Calculated properties

crystal  space group  system  method  remark  calculated band gap [eV]  experiment
Rb3AlF6  #225  -  PBE  -  6.11  -
Ga4SeS3  #160  -  HSE06  -  2.29  -
rock-salt BaS  Fm-3m  +0.75% biaxial strain in the (111) plane  PBE0  -  3.89  unstrained BaS (rock salt, Fm-3m): band gap 3.78 eV (indirect)
La2TiO4S  P4/nmm  -  r²SCANh  -  2.30  -
SiGe  #164  (0001) biaxial strain, ε = +2%  HSE06  -  0.40  Si0.5Ge0.5 (alloy, amorphous): optical gap 1.45 eV (film, hydrogenated a-Si,Ge:H, about 50 at.% Ge, glow discharge, Tauc plot)
CaSnN2  #166  -  HSE06  -  2.84  band gap 2.3 eV (UV-vis diffuse reflectance)
NbS2Br2  P-1  -  DD-r²SCANH with spin-orbit coupling  -  2.96  -
Ru3Ir  #187  -  RPBE  -  0.00  -
terbium oxyhydroxide  #113  -  HSE06  4f levels left out  6.68  -
Zr4TaGa2C3  #160  -  PBE  -  0.00  -
SnSSe  #74  -  HSE06@PBE  -  1.03  SnSSe (alloy, P-3m1): band gap 1.59 eV (nanostructure, diffuse reflectance)
Nb2As3  #12  -  PBEsol  -  0.00  -
NaNbTeS  #160  -  HSE06  -  0.87  -
defect stannite zinc indium selenide  #121  -  r2SCAN  -  1.35  ZnIn2Se4 (I-42m): band gap 1.82 eV (film, 293 K, optical absorption)
CdSiCS  #156  -  PBE  -  0.64  -
T2-MgAl2C2  #164  at p = 8 GPa  GW (G0W0@LDA)  -  2.47  -
LaAuSn  P63mc  -  PBEsol  -  0.00  -
NaAgH2F4 (010)  #12  3.5 Å thick  HSEsol  -  5.04  -
LaBr3(ClO2)2  #12  -  r2SCAN  -  1.89  -
TlAsTe2  #166  -  HSE06  -  0.50  TlAsTe2 (amorphous): optical gap 0.62 eV (300 K)
AuHO2  -  two-dimensional structure, ε = +1.5% along the shortest lattice translation, zero transverse strain  PBE0@PBE  -  3.62  -
boron nitride  #187  (0001) biaxial strain, ε = -3%  GW (G0W0@PBE)  -  6.19  unstrained BN (P-6m2): optical gap 6.04 eV (deep-UV cryogenic micro-photoluminescence of the exciton)
antifluorite rubidium sulphide  #225  +2.25% axial strain along [001] at fixed cross-section  HSE06@PBE  -  2.85  -
RbWBr6  #15  -  r²SCAN+U+rVV10  -  0.87  -
Li3Bi  R3m  -  PBE  -  0.53  Li3Bi (Fm-3m): band gap 0.7 eV (thermal gap)
CsCu4TeSe2  P4/nmm  -  r2SCAN  -  0.00  -
Zr2BS  P63/mmc  -  PBE  -  0.00  -
defect chalcopyrite cadmium gallium telluride  -  -  HSE06@PBE  -  1.76  -
Sn3W8Se19  #143  -  HSE06  -  1.71  -
Ca2CoO4  #64  -  r²SCAN+U  -  0.37  -
La2InSe4Cl  C2/m  -  HSE06  -  1.27  -
KBaCo2O6  #26  -  r2SCAN  -  0.22  -